Compound  Space group  Case  observed  Theory  Remark  Result
barium orthovanadate  R-3m  nitrogen replacing oxygen, 6c position, (x, y, z) = (0, 0, 0.33), growth chemical potentials minimizing the defect's E_form  -  r²SCAN with HSE06 band edges  further charges may be stable  formation energy with Fermi level in mid gap 1.94 eV
Ag3 N1 O3 Se1  R3c  tin replacing nitrogen, 1 out of 4  -  GGA-PBEsol  -  substitution energy -0.56 eV
F2 Lu1 S2 Sc1  Imma  -  -  optB88-vdW  -  calculated band gap 0.95 eV
a-Zn–W–Ge–O (26.5 at.% Zn, 7.9 at.% W, 5.1 at.% Ge and 60.5 at.% O)  -  -  -  r²SCAN+rVV10  a learned potential made the glass  harmonic heat capacity (100 K) 0.203 J/(g K); harmonic heat capacity (150 K) 0.283 J/(g K); harmonic heat capacity (200 K) 0.343 J/(g K); harmonic heat capacity (250 K) 0.387 J/(g K); harmonic heat capacity (300 K) 0.421 J/(g K); harmonic heat capacity (400 K) 0.465 J/(g K)
Tm2Fe17C3  R-3m  -  -  r²SCAN  -  mean Bader charge (Tm) 1.72 e; mean Bader charge (Fe) 0.05 e; mean Bader charge (C) -1.44 e
Ag8 F6 S1  R-3  n-type carriers  -  r²SCAN + SOC  The undoped crystal's own electrons and holes change the coefficient by 10 μV/K or more up to 10¹⁹ per cm³ at 600 K and up to 10¹⁹ at 900 K, and the second set's often at heavier doping and lower temperature too. Those values hang on the gap, and on giving electrons and holes the same relaxation time. r2SCAN usually makes a gap too narrow. HSE06 gives these bands a gap of 1.08 eV  highest power factor over relaxation time (300 K) 2.4 ×10¹⁰ W/(m K² s); highest power factor over relaxation time (600 K) 6.9 ×10¹⁰ W/(m K² s); highest power factor over relaxation time (900 K) 13 ×10¹⁰ W/(m K² s)
spinel magnesium thioaluminate  -  -  -  r²SCAN  -  vibrational free energy (50 K) 50 meV/atom; vibrational free energy (100 K) 49 meV/atom; vibrational free energy (200 K) 39 meV/atom; vibrational free energy (298 K) 20 meV/atom; vibrational free energy (600 K) -77 meV/atom; vibrational free energy (1000 K) -264 meV/atom
hexagonal MoC(11-20) covered by fcc Al(111), fit 3  -  -  -  r²SCAN+rVV10  -  work of separation 3.78 J/m²; shortest distance across 2.08 Å; contact potential -0.125 eV
Ga3 Mg2 Ni2  C2/m  -  -  r²SCAN  -  mean Bader basin volume (Mg) 6.3 Å³; mean Bader basin volume (Ni) 19.0 Å³; mean Bader basin volume (Ga) 18.6 Å³
Mg3 O5 Sr2  Pmmn  -  -  PET-MAD, harmonic, on a structure that the potential relaxed and DFT didn't  -  lowest optical phonon at Γ (negative if imaginary) by a learned potential 51 cm⁻¹; highest phonon at Γ without the LO shift by a learned potential 660 cm⁻¹; lowest phonon among the waves that double the cell (negative if imaginary) by a learned potential 27 cm⁻¹; most imaginary phonon (negative, or 0 if there is none) by a learned potential 0 cm⁻¹; top of the phonon spectrum by a learned potential 660 cm⁻¹; mean phonon frequency by a learned potential 332 cm⁻¹
C28H28CoN2O12  P-1  -  -  r²SCAN+rVV10  -  electron effective mass 9.90 electron masses
Al1 Co5 Si2  Pbam  -  -  r²SCAN  -  bulk modulus 212 GPa
C10H8Cl2MnN2  Pban  -  -  r²SCAN + SOC  -  magnetic anisotropy constant 0.055 MJ/m³; magnetic anisotropy energy 0.086 meV per magnetic atom
Bi1 Fe1 Mn1 O6 Sr1  R3  -  -  r²SCAN+U  -  electron mass (in the ab plane) 0.84 m_e; electron mass (along c) 0.75 m_e
As1 P3 Se2 Te4  Cm  -  -  r²SCAN+D3(BJ)  without LO-TO splitting  highest zone-center phonon 310 cm⁻¹
Sb8Se9S3  P-1  electrons  -  HSE  -  Seebeck coefficient at 600 K (doping 1e+18 per cm³) -578 μV/K; Seebeck coefficient at 600 K (doping 1e+19 per cm³) -380 μV/K; Seebeck coefficient at 600 K (doping 1e+20 per cm³) -189 μV/K; Seebeck coefficient at 600 K (doping 1e+21 per cm³) -43 μV/K
CClAs  I4mm  -  -  DD-RSH-CAM  -  calculated band gap 5.90 eV
Gd1 S3 Sc1  Pnma  -  band gap 2.1 eV (optical band gap)  r²SCANh  -  calculated band gap 2.80 eV
Rh(001)–Sc2Si2O7(110) interface  -  -  -  r²SCAN+rVV10  this method failed a lab check: a work of adhesion's change between two substrates  work of separation 1.28 J/m²; work of adhesion (at most twice the metal's surface energy) 1.28 J/m²; contact angle 126 degrees
Ag2 Al2 Co1  I4mm  indium replacing aluminum (12-fold site), 1 out of 10  -  LDA  doubtful: it includes the strain energy of another functional's geometry  substitution energy 0.54 eV
La2NiIr4Sb3  P-4m2  -  -  r²SCAN  -  sizes of spin moments (with spin-orbit coupling, Ni) 0.67 μB
Cs1 Rb1 Se5  Cm  -  -  r²SCAN+rVV10  -  formation energy -0.72 eV per atom
diiron carbide  P-31m  -  -  r²SCAN  -  nearest neighbours (Fe–C) 1.92 Å
Cl2 I4 Te1 Tl2  C2/m  -  -  r²SCAN+rVV10 shifted to the HSE06 gap  -  calculated onset above band gap 0.25 eV; onset of direct absorption at 10 per μm 2.47 eV; direct absorption at 589 nm 0.00 per μm; efficiency of an ideal solar cell 0.5 μm thick by direct absorption 14.1 %
Ge6 Nb5 Sb5 Te1 Ti1  P4mm  -  -  r²SCAN  -  magnetic moment 0.00 μB per atom
Be2Sn2P3As  C2  +2.4% biaxial strain in the (001) plane  -  GGA-PBEsol  doubtful  mean electronic relative permittivity 12.08; long-wavelength refractive index (mean over directions) 3.476
Cu1 Ir1 La1 Zn1  R3m  -  -  GGA-PBEsol  -  lowest optical phonon at the zone centre (negative if imaginary) 73.24 cm⁻¹
Mg2 Pd1 Zr1  Cmcm  -  -  r²SCAN  -  quadrupole coupling size (Zr) 32.2 MHz; highest NQR line (Zr) 8.92 MHz; field gradient Vzz (Pd) -6.71 ×10²¹ V/m²; field gradient's asymmetry (Pd) 0.83; quadrupole coupling size (Pd) 107 MHz; highest NQR line (Pd) 29.1 MHz
Ge2 La1 Ru2 Sr1  P4mm  sheared by +4.5% between the [100] and [001] axes  -  r²SCAN  -  density of states within about 0.2 eV of the Fermi level 0.686 states/eV per atom; energy relative to the unstrained cell 3.552 meV/atom; shear stress 1.094 GPa
orthorhombic AlTaO4(010) covered by hexagonal AlN(10-10)  -  -  -  r²SCAN+rVV10  -  work of separation 3.02 J/m²; shortest distance across 1.83 Å; interface dipole 0.86 eV
tristrontium tungstate  R-3  -  -  r²SCAN  -  mean Bader basin volume (Sr) 17.5 Å³; mean Bader basin volume (W) 8.7 Å³; mean Bader basin volume (O) 16.5 Å³
C8H8OS  P21/c  -  -  r²SCAN+rVV10  -  electron mass (at 8° from a) 3.0 m_e; electron mass (across that direction) 18 m_e